DFT results

| Compound | Symmetry | Case | experiment | Functional | Remark | Result |
|---|---|---|---|---|---|---|
| MnCoZn | #107 | - | - | r²SCAN | - | site-projected magnetic moment of Mn 3.43 μ_B; site-projected magnetic moment of Co 1.52 μ_B; site-projected magnetic moment of Zn -0.07 μ_B |
| monocarbonate AFm (Ca₄Al₂(CO₃)(OH)₁₂·5H₂O) | - | - | - | r2SCAN and r2SCAN+rVV10 | signs depend on the cell's orientation | ionic part of the EO coefficient r53 0.28 pm/V; ionic part of the EO coefficient r11 -0.06 pm/V; ionic part of the EO coefficient r61 -0.18 pm/V; ionic part of the EO coefficient r12 -0.15 pm/V; ionic part of the EO coefficient r52 -0.22 pm/V; ionic part of the EO coefficient r22 -0.21 pm/V |
| Ta₂MoMn | #225 | - | - | r²SCAN | - | saturation magnetisation μ_0M_s 0.12 T; Fermi-level spin polarization -54 % |
| Im-3m Ta(110) on I-42m Zr3GeO8(101), fit 2 | - | - | - | r2SCAN+rVV10 with HSE06 band edges | this method failed a lab check: a barrier's change between two metals on one substrate | Schottky barrier to the conduction band 1.33 eV; Schottky barrier to the valence band 4.38 eV |
| FeIr₈ | #139 | - | - | r²SCAN | - | shear sound speed (polycrystalline) 3.123 km s⁻¹; Debye temperature from elastic constants 428.2 K |
| MnSn(BO₃)₂ | #148 | temperature: 600 K | - | r2SCAN+U | - | κ_lat (a axis) 6.1 W m⁻¹ K⁻¹; phonon thermal conductivity along b 6.1 W m⁻¹ K⁻¹; lattice part of the thermal conductivity along c 3.9 W m⁻¹ K⁻¹ |
| CoPt2Cu4 | Immm | (100) surface, 5.3 Å film | - | r²SCAN | - | D(E) averaged from about 0.2 eV below to about 0.2 eV above EF 0.438 states/eV per atom; spin polarisation of the electronic states near the Fermi level -22.45 %; largest local magnetic moment (spin contribution) 2.258 μ_B |
| MgTiAl₂ | #123 | - | - | r²SCAN | metallic, and in good metals electrons carry most of the heat | Pugh's ductility index (B/G) 1.16; longitudinal sound velocity vL 7.80 km s⁻¹; speed of sound (transverse waves) 4.94 km s⁻¹; mean sound speed 5.43 km s⁻¹; Debye temperature θD 632 K; minimum lattice thermal conductivity 1.5 W m⁻¹ K⁻¹ |
| Sn₆P₂Se₃S | #12 | - | - | r2SCAN+rVV10 | - | average Sn Bader charge 0.93 e; average P Bader charge -0.99 e; average Se Bader charge -0.86 e; average S Bader charge -1.02 e |
| TaPdPt₆ | #123 | - | - | r²SCAN | - | bare Drude plasma energy 5.09 eV; unscreened plasma energy (minimum over polarisation directions) 4.87 eV; fraction of incident sunlight absorbed by an opaque specimen 34 %; visible transmittance T_vis at a film thickness of 10 nm 10 %; width of the hyperbolic region 0.00 eV; absorptive part ε2 of the interband dielectric function averaged from 800 to 2500 nm 46 |
| Ni₃VTe₂Se₂ | #35 | - | - | r2SCAN+SOC | - | spin part of the magnetisation 0.17 T |
| BaEu₂ZnO₅ | #62 | - | - | r2SCAN0 | - | formation energy -2.80 eV per atom |
| C₁₀H₂₀Cl₂N₂O₂Si₂ | #14 | - | - | r2SCAN+rVV10 shifted to the HSE06 gap | - | lowest photon energy with direct absorption coefficient α_dir ≥ 1 μm⁻¹ 5.97 eV; computed onset–gap separation (E_onset − E_gap) 0.04 eV; lowest photon energy with direct absorption coefficient α_dir ≥ 10 μm⁻¹ 6.04 eV; α_dir(589 nm) 0.00 per μm; η_max of an ideal 0.5 μm thick solar cell (direct transitions only) 0.0 % |
| Rb₂Sn₂PSb | #156 | - | - | MACE-MPA-0 (machine-learned potential) | - | lowest zone-centre optic mode frequency (negative when imaginary) 33.74 cm⁻¹ |
| CaAl₄As₄S | #186 | - | - | r²SCAN | - | magnetic moment per atom 0.00 μB/atom |
| KFe₂Se₃ | #63 | temperature: 300 K | - | r²SCAN | - | median velocity of phonons carrying heat along the worst-conducting direction 1.0 km s⁻¹; median heat-carrier lifetime in the least thermally conductive direction 4.4 ps |
| (110)-oriented Sn₂HgS₃ surface | #139 | 11.5 Å slab | - | HSE06 | doubtful: it includes the strain energy of another functional's geometry | surface energy σ -0.13 J/m^2 |
| SrBeNpN₃ | #11 | - | - | r²SCAN | - | effective mass of holes in the b direction 15 m_0 |
| BaGe | #63 | - | volume 32.45 Å³/atom (diffraction) | r²SCAN | - | volume per atom 33.1 A^3/atom |
| MnCr₂Se₆ | #12 | - | - | r2SCAN+SOC | - | spin part of the magnetisation 0.48 T |
| TaMnRuGa | #216 | - | - | r²SCAN | - | average QTAIM atomic volume of Ta 14.4 Å3; average QTAIM atomic volume of Mn 12.0 Å3; average QTAIM atomic volume of Ru 18.5 Å3; average QTAIM atomic volume of Ga 13.5 Å3 |
| CH₃Cl₃Sn | #62 | - | - | r2SCAN+rVV10 | - | Sn-site Vzz -26.5 ×10²¹ V/m²; Sn-site field-gradient asymmetry parameter 0.18; C-site Vzz 2.36 ×10²¹ V/m²; C-site field-gradient asymmetry parameter 0.01 |
| Na2CdSnS4 | I-4 | - | - | HSEsol | - | formation energy -0.89 eV per atom |
| SrCuGe₃ | #107 | constrained to the SrPtGe₃ lattice | - | HISS | - | lowest zone-centre optic mode frequency (negative when imaginary) 93.98 cm⁻¹ |